Calculated properties

We ran WC on orthorhombic Ge1 Si1 (space group Pmma) and found that its theoretical smallest valence-to-conduction band gap at the same k-point is 0.494 eV.
We ran HSE06 on monoclinic Cu2 Hg1 Se3 Sn1 Te1 (space group Cm) (under biaxial strain of -1.5% in the (010) plane) (remark: doubtful) and found that its theoretical smallest valence-to-conduction band gap at the same k-point is 0.330 eV.
We ran r2SCAN+D3(BJ)-ATM on triclinic C2H6N10S2 (space group P-1) (at p = 4.5 GPa) and found that its theoretical smallest valence-to-conduction band gap at the same k-point is 2.126 eV.
When monoclinic Pt2 S3 Se3 Ti1 (space group Cm) (fixed HfPt2S3Se3 cell) is calculated with r2SCAN+D3(BJ), the theoretical smallest valence-to-conduction band gap at the same k-point is 0.800 eV.
When Zn4S3Te (space group R3m) is calculated with HSE12s+SOC, the theoretical smallest valence-to-conduction band gap at the same k-point is 0.895 eV.
When α-sodium azide is calculated with HSE06, the theoretical smallest valence-to-conduction band gap at the same k-point is 5.848 eV.
When trigonal Hg1 S1 Si1 (space group P3m1) is calculated with LDA, the theoretical smallest valence-to-conduction band gap at the same k-point is 1.056 eV.
We ran r2SCAN+D3(BJ) on hexagonal Br3 H1 Si1 (space group P6_3) and found that its theoretical smallest valence-to-conduction band gap at the same k-point is 5.271 eV.
We ran GGA-PBEsol on a (100)-oriented surface of tetragonal As1 P1 U1 (space group P4/nmm) (3.8 Å thick) and found that its theoretical smallest valence-to-conduction band gap at the same k-point is 0.430 eV.
We ran HSE06 on trigonal Ga1 In1 P2 (space group P3m1) (under biaxial strain of -0.75% in the (0001) plane) and found that its theoretical smallest valence-to-conduction band gap at the same k-point is 1.524 eV. When unstrained Ga1 In1 P2 (alloy, F-43m) is measured, the band gap is 1.9 eV (295 K).
We ran GGA-PBEsol on CsCl-type rubidium hydride and found that its theoretical smallest valence-to-conduction band gap at the same k-point is 3.076 eV. Experiment gives RbH (Fm-3m) an optical gap of 4.91 eV (at an unstated temperature, by optical transmission).
We ran HSE06 on brownmillerite Sr2In2O5 (space group Ima2) (-0.5% axial strain in the [010] direction) and found that its theoretical smallest valence-to-conduction band gap at the same k-point is 2.346 eV, its strain energy is 0.194 meV/atom and its uniaxial stress (tension positive) is -0.655 GPa.